Computed values

half-Heusler MnPtSn (F-43m)
functional: r2SCAN+rVV10
Mn spin moment: 4.05 μ_B
experimental value: ordered moment = 3.52 μB (cubic half-Heusler, for Mn, 2 K, powder neutron diffraction)

Na2MnGe2Se6 (I4/mcm)
functional: PBE+U
Mn spin moment: 4.46 μ_B